First-principles data

When InGa3Te2S2 (P3m1, #156) is calculated with rVV10 (remark: without LO-TO splitting), the highest phonon wavenumber at q = 0 (without LO–TO splitting) is 275 cm⁻¹.

When PaCl5 (C2/c) is calculated with r2SCAN+rVV10 (remark: without LO-TO splitting), the highest phonon wavenumber at q = 0 (without LO–TO splitting) is 357 cm⁻¹.

We ran r2SCAN meta-GGA on Sr2La2MgTi3O12 (P1, #1) (remark: without LO-TO splitting) and found that its highest phonon wavenumber at q = 0 (without LO–TO splitting) is 783 cm⁻¹.

Measurements on unstrained CuAlO2 (delafossite, R-3m) find a highest zone-centre phonon of 767 cm⁻¹ (powder, Raman spectroscopy). When delafossite copper aluminum oxide (R-3m, #166) (uniaxial [0001] strain of -2%) is calculated with GGA-PBEsol (remark: without LO-TO splitting), the highest phonon wavenumber at q = 0 (without LO–TO splitting) is 787 cm⁻¹.